Simulation summary

* rhombohedral Li4Pm2TlAl (R-3m): r²SCAN volume 20.3 Å3/atom
* orthorhombic Sr2F5 (Ibam): r²SCAN charge-current spin polarization P_j -100 %
* Sr2FeNbO6 (I4/m): r2SCAN+U net magnetic moment μ 0.00 μB per atom
* tetragonal MgGe2S2Se (I4/mmm): WC calculated minimum direct band gap 0.530 eV
* monoclinic LuYGaSbO7 (C2/c): AMSET (on r2SCAN's bands) μ_e in the photodiode 80.5 cm² V⁻¹ s⁻¹, μ_h (photodiode) 1.7 cm² V⁻¹ s⁻¹
* monoclinic Ag2MgCl5 (C2/m): r2SCAN+rVV10 NN Mg–Cl separation 2.45 Å, NN Ag–Cl separation 2.51 Å
* monoclinic lithium triniobate (LiNb3O8) (P21/c): DD-r2SCANH with spin-orbit coupling calculated band-gap energy 5.22 eV [experiment: band gap = 3.71 eV (powder, diffuse reflectance)]
* α-NaFeO2-type SrHfN2 (R-3m), self-trapped electron: r²SCAN (remark: no self-trapped carrier was found) polaron binding energy 0.00 eV
* orthorhombic Sr3SnOS4 (Pca21): r²SCAN theoretical density 3.99 g cm⁻³, decomposition energy (negative if stable) 16 meV atom⁻¹, atomization energy per atom 4.62 eV per atom
* Ta2Nb7 (C2/m), +2% biaxial strain in the (100) plane, other dimensions held: r²SCAN lowest zone-centre optic mode frequency (negative when imaginary) 58.55 1/cm
* In4Cu4BiSb3 (P-43m): PBEsol lowest zone-centre optic mode frequency (negative when imaginary) 51.21 1/cm
* monoclinic Ca2Ag3TaO6 (C2/m), electrons: HSE06+SOC 900 K Seebeck coefficient when doped to 1e+18 carriers per cubic centimeter -594 μV K⁻¹, 900 K Seebeck coefficient when doped to 1e+19 carriers per cubic centimeter -397 μV K⁻¹, 900 K Seebeck coefficient when doped to 1e+20 carriers per cubic centimeter -209 μV K⁻¹, 900 K Seebeck coefficient when doped to 1e+21 carriers per cubic centimeter -89 μV K⁻¹
* orthorhombic GaB2N2As (Fmm2): r2SCAN+rVV10 formation energy from the elements -0.41 eV per atom
* La5CTe4 (I4): r2SCAN+rVV10 per-atom electron population of the occupied La(5d) states 2.1, per-atom electron population of the occupied La(4f) states 0.2, band center ε_4f − E_F of occupied La states -2.21 eV, per-atom electron population of the occupied C(2p) states 3.1, band center ε_2p − E_F of occupied C states -1.88 eV, per-atom electron population of the occupied Te(5s) states 1.6
* hexagonal TiFeAs (P-62m): PBEsol N(E) within ~0.4 eV of E_F 0.832 states/eV per atom
* orthorhombic Ba2AlAsSe5 (Pnma): r2SCAN+rVV10 absolute value of eQV_zz/h at the aluminum nucleus 4.71 MHz, position of the highest-frequency peak in the aluminum NQR spectrum 1.27 MHz, electric field gradient V_zz at As -13.6 ×10²¹ V/m², asymmetry parameter η of the As EFG tensor 0.30, absolute value of eQV_zz/h at the arsenic nucleus 102 MHz, position of the highest-frequency peak in the arsenic NQR spectrum 52.0 MHz
* orthorhombic Cs2KScSb2 (Ibam): r2SCAN+SOC valence-band spin splitting Δ_v 0.00 meV, k-linear spin-splitting coefficient of the valence band 0.00 eV Å, spin-orbit-induced spin splitting in the conduction band 0.00 meV, k-linear conduction-band spin-splitting coefficient 0.00 eV Å
* orthorhombic PrRhC2 (Amm2): r2SCAN+SOC (remark: The undoped crystal's own electrons and holes change the coefficient by 10 μV/K or more up to 10²¹ per cm³ at 300 K, up to 10²¹ at 600 K and up to 10²¹ at 900 K, and the second set's often at heavier doping and lower temperature too. Those values, of which some even have their sign reversed, hang on the overlap, and on giving electrons and holes the same relaxation time. r2SCAN can close a real gap) intrinsic thermopower at 300 K -7 μV K⁻¹, intrinsic thermopower at 600 K -14 μV K⁻¹, intrinsic thermopower at 900 K -18 μV K⁻¹
* Ti6Nb4CoPd (I4/mmm): vdW-DF3-opt2 N(E) within ~0.4 eV of E_F 1.280 states/eV per atom
* orthorhombic La5Pd2Al (Fmmm), Pb substitutional on Al, 1 out of 4: r²SCAN energy of substitution -1.12 eV
* monoclinic Ba2GeSe2S2 (P21/m), T = 600 K: r2SCAN+rVV10 median mean free path Λ of thermal energy carriers 9.6 nm, median group velocity of heat-carrying phonons 1.8 km s⁻¹, median lifetime of heat-carrying phonons 4.8 ps
* Be2SSe (P-4m2), +2% biaxial strain in the (100) plane, other dimensions held: r²SCAN average nearest-neighbor distance 2.179 Å, minimum first-shell coordination distance d_min of Se 2.233 Å, longest Se bond length in the first coordination shell 2.252 Å
* Cu2HfTe3 (C2/m), at 600 K: r²SCAN frequency below which phonons contribute 50% of κ_L in 100 nm grains 34 1/cm, frequency below which phonons contribute 90% of κ_L in 100 nm grains 68 1/cm
* a-Mo77Cu23 (at.%): r²SCAN (remark: a learned potential made the glass; some cells are partly ordered; this method failed its lab check) total thermal conductivity at 300 K 7.11 W/m-K, electron thermal conductivity at 300 K 6.29 W/m-K, phonon thermal conductivity at 300 K 0.82 W/m-K
* Sr3Ta2O8 (C2/c): the study of doping limits (r2SCAN, against HSE06's band edges) p-type pinning energy relative to the VBM 1.76 eV
* orthorhombic CoMoTeO6 (P21212): r2SCAN+U+rVV10 per-atom electron population of the occupied Co(3d) states 7.2, cobalt 3d band centre (filled states only, valence band top at zero) -2.44 eV, per-atom electron population of the occupied Mo(4d) states 3.4, molybdenum 4d band centre (filled states only, valence band top at zero) -4.65 eV, per-atom electron population of the occupied Te(5s) states 1.4, tellurium 5s band centre (filled states only, valence band top at zero) -8.20 eV
* Ni8P2S (C2/m): HSE06 calculated band-gap energy 0.00 eV
* tetragonal YZrIr2Al (I-4m2), uniaxially strained by -2.4% along [001]: PET-OMat-S (machine-learned potential) lowest zone-centre optic mode frequency (negative when imaginary) 83.91 1/cm
* trigonal Sr2CaO3(21-32) slab (P-3m1), top layer Sr2CaO3, then Sr2CaO3, from the bulk band edges: r²SCAN surface ionization potential 4.05 eV
* monoclinic Na2ScPuSe4 (P2/m): r2SCAN+rVV10 electron DOS mass m_de 10 m0, conduction band effective density of states N_c at 300 K 8.3e+20 per cm³, energy offset of the next same-spin conduction band 0.10 eV, energy separation to the opposite-spin conduction band minimum 0.39 eV, effective hole mass 0.57 m0, hole density-of-states effective mass 0.69 m0
* tetragonal V5IrSi2 (P-4m2): r²SCAN theoretical density 8.172 g cm⁻³, average nearest-neighbor distance 2.393 Å, a-axis length 4.636 Å, unit cell dimension c 4.756 Å, avg. NN distance at the Ir site (14 neighbors) 2.724 Å
* orthorhombic SrMg2In6 (Immm): r²SCAN Sr-4d N(E_F) per eV per Sr atom 0.30, In-5s N(E_F) per eV per In atom 0.043, In-5p N(E_F) per eV per In atom 0.35